Calculated properties

Formula; Symmetry; Case; Method; Remark; Result; observed
BaSrPt₂; P-6m2; -; r2SCAN meta-GGA; -; "mean Bader charge (Ba) 1.19 e; mean Bader charge (Sr) 1.36 e; mean Bader charge (Pt) -1.27 e"; -
Tl₃CaPu₂Te₆; C2/m; -; r2SCAN+rVV10; -; volume 34.9 Å³/atom; -
Nd₂Br₃; C2/m; -; HSE06 hybrid DFT; 4f levels left out; calculated band gap 0.90 eV; -
Pd₅AgSi; P4/mmm; -; r2SCAN meta-GGA; -; "reflectance (450 nm) 53 %; reflectance (550 nm) 56 %; reflectance (633 nm) 59 %; reflectance (650 nm) 59 %"; -
PI₃; P6₃; -; r2SCAN+rVV10; -; "mean Bader basin volume (P) 20.6 Å³; mean Bader basin volume (I) 45.7 Å³"; -
Ti4Si2CN; P-3m1; -; r2SCAN meta-GGA; -; "elastic constant (C11) 315 GPa; elastic constant (C12) 94.2 GPa; elastic constant (C13) 118 GPa; elastic constant (C33) 366 GPa; elastic constant (C44) 159 GPa; elastic constant (C14) -1.1 GPa"; -
Ta₇V; R-3m; -; SevenNet-l3i5 (machine-learned potential); -; lowest optical phonon at the zone centre (negative if imaginary) 52.41 cm⁻¹; -
NaSi₆N₄; P1; -; r2SCAN meta-GGA; -; net magnetic moment 0.00 μB/atom; -
KSrScBr₆; P-31c; -; r2SCAN+rVV10; -; "electron mass (in the ab plane) 19 m_e; electron mass (along c) 36 m_e"; -
CdHg₅S₄Te₂; P3m1; +3% [11-20] uniaxial strain, lateral dimensions fixed; Stillinger-Weber (force field); -; lowest optical phonon at the zone centre (negative if imaginary) 23.38 cm⁻¹; -
Zn₄BeS₅; I-4m2; -; Boltzmann equation in r2SCAN; -; "share of the lattice thermal conductivity that is tunnelling between modes at 300 K by the Boltzmann equation in r2SCAN 0.80 %; ratio of the best direction's lattice thermal conductivity to the worst's at 300 K by the Boltzmann equation in r2SCAN 1.35; lattice thermal conductivity in its worst direction at 300 K by the Boltzmann equation in r2SCAN 15.91 W/(m K); mean width of the phonons, as a share of their frequency, at 300 K by the Boltzmann equation in r2SCAN 1.20 %; mean lattice thermal conductivity in r2SCAN at 300 K 19.7 W/(m K)"; -
LaMg₃As₃; Pnma; -; r2SCAN shifted to the HSE06 gap; -; "calculated onset above band gap 0.73 eV; onset of direct absorption at 10 per μm 2.21 eV; direct absorption at 589 nm 7.1 per μm; efficiency of an ideal solar cell 0.5 μm thick by direct absorption 17.0 %"; -
CaCr2O4; Pnma; -; r2SCAN+U; -; "rms displacement at 298 K (O, a) 0.065 Å; rms displacement at 298 K (O, b) 0.062 Å; rms displacement at 298 K (O, c) 0.065 Å"; -
Sr2Cu2Al; Immm; -; GGA-PBEsol; -; formation energy -0.12 eV/atom; -
shandite-type Rh₃In₂S₂; -; (10-11) surface plane, outermost layer a half layer of RhIn, subsurface S; r2SCAN meta-GGA; -; tensile surface stress averaged over directions 1.1 N/m; -
NiPtRhO₆; P-31c; -; HSE06 hybrid DFT; -; calculated gap of one spin 3.77 eV; -
ScOBr/WSe₂ van der Waals heterostructure; -; -; r2SCAN+rVV10 with HSE06 band edges; -; electron barrier from the lower sheet into the upper 0.214 eV; -
CaMg₄V₃O₁₂; Cc; -; r2SCAN+U; -; "hole mass (at 2° from the normal to the bc plane) 32 m_e; hole mass (along b) 48 m_e"; -
Cs₄Mn₃SnCl₁₂; Im-3m; -; r2SCAN+U+rVV10; -; "energy above hull 15 meV/atom; density 3.66 g/cm³; formation energy with spin-orbit coupling -1.883 eV/atom"; -
Ca2ZnN2; I4/mmm; -; HSEsol; -; volume 15.6 Å³/atom; volume = 16.26 Å³/atom (diffraction)
Hf4ZnAlC2; P-6m2; -; r2SCAN meta-GGA; -; volume 16.4 Å³/atom; -
Ti₄RhBi₂; I4/mcm; -; r2SCAN meta-GGA; -; "nearest neighbours (Rh–Rh) 2.52 Å; nearest neighbours (Ti–Rh) 2.63 Å; nearest neighbours (Ti–Bi) 2.93 Å"; -
Ga₇P₂Sb₅; R3m; -; r2SCAN meta-GGA; -; "lattice constant a 4.207 Å; lattice constant c 72.14 Å; density 5.221 g/cm³; mean distance to the nearest neighbour 2.524 Å"; -
Zn2Al2Sn; I4/mmm; 119Sn Mössbauer spectrum; r2SCAN meta-GGA; -; "isomer shift against CaSnO3 or SnO2 (Sn) 2.84 mm/s; quadrupole splitting (Sn) -0.10 mm/s"; -